Calculated properties

OFR2 run on Sc4O (space group Pm-3m) finished: energy of formation = -1.13 eV/atom
HSE06 + SOC run on Pt5AlP (space group No. 123), electrons as charge carriers finished: Seebeck coefficient at 300 K (doping 1e+18 per cm³) = 0 μV/K, Seebeck coefficient at 300 K (doping 1e+19 per cm³) = 0 μV/K, Seebeck coefficient at 300 K (doping 1e+20 per cm³) = 0 μV/K, Seebeck coefficient at 300 K (doping 1e+21 per cm³) = -3 μV/K
r²SCAN+rVV10 run on Nb3ICl7 (space group No. 156) finished: layer net moment = 1 μB per formula unit, layer thickness between outermost nuclei = 3.85 Å, layer strain when freed = 0.0 %, layer spacing in the crystal = 6.82 Å, shortest contact between layers = 3.59 Å
r2SCAN run on Sr3CuGe3 (space group No. 12) finished: energy of formation = -0.60 eV/atom
BEEF-vdW run on RbMnSb (space group No. 129), on the lattice of RbMnAs (remark: doubtful: this method may have relaxed the cell to another structure than the given one) finished: density of states within about 0.2 eV of the Fermi level = 0.416 states/eV per atom, largest spin moment on one atom = 3.719 μB; vs observed: unstrained RbMnSb (P4/nmm): ordered moment 4.22 μB (for Mn, at 9.9 K, by neutron diffraction)
r2SCAN run on Fe3RuIr4 (space group No. 51) finished: sizes of spin moments (with spin-orbit coupling, Ru) = 0.19 μB
r2SCAN run on D019 ZrNi3 (space group P63/mmc) finished: states at the Fermi level = 0.33 per eV per atom
r2SCAN run on Li3NbO4 (space group No. 139) finished: bulk modulus = 118 GPa